CuTaS3 in Pnma was studied in HSE06+D3, where its calculated bandgap energy equals 1.15 eV. When it is measured, the band gap is 1.24 eV (photoluminescence). CaAgSI in R-3m, rhombohedral was studied in PET-OMat-S+D3(BJ) (machine-learned potential), where its mean atomic volume equals 26.5 Å³ per atom. Within r²SCAN+rVV10, CsPbAcSe3 in P21/m, monoclinic is found to have an E above hull of 95 meV/atom, a cohesive energy per atom of 4.17 eV/atom, a mass density of 5.63 g/cm3 and a formation enthalpy with spin-orbit coupling of -1.508 eV/atom. Within r²SCAN+U, orthorhombic lanthanum vanadite is found to have a mass density of 6.50 g/cm3 and an E_hull (compound itself excluded from the hull) of -62 meV/atom. SrCaZn in P4/nmm was studied in DFT-r2SCAN, where its shear modulus G equals 14 GPa and its Young's modulus E equals 35 GPa. Within DFT-r2SCAN, ordered Mg0.2Zn0.8Cu in P4/mmm, tetragonal is found to have a real relative permittivity (n² − k²) at 633 nm of -12 and an Im(ε) at 633 nm of 2.0. Within DFT-HSE06, WRu3Al2 in P4/mmm (+2% biaxial strain in the (100) plane) is found to have a calculated bandgap energy of 0.00 eV. A (010)-oriented surface of In4AlP2Sb3 in Imm2, orthorhombic (t_film = 8.8 Å) was studied in DFT-r2SCAN, where its surface ionisation energy equals 4.70 eV. CsPdPb2 in Cmcm, orthorhombic was studied in DFT-HSE06, where its calculated bandgap energy equals 0.00 eV. Y2RhPd in P4/mmm, tetragonal was studied in DFT-r2SCAN, where its DOS at the Fermi level equals 0.48 per eV per atom. W7Zn in Cmme, orthorhombic was studied in DFT-r2SCAN, where its magnetic moment equals 0.00 Bohr magnetons per atom. Within HSEsol, wurtzite CdSe in P63mc (+2% biaxial strain in the (10-10) plane) is found to have a minimum optical phonon frequency ω_min at the Γ point (imaginary modes negative) of 37.52 1/cm.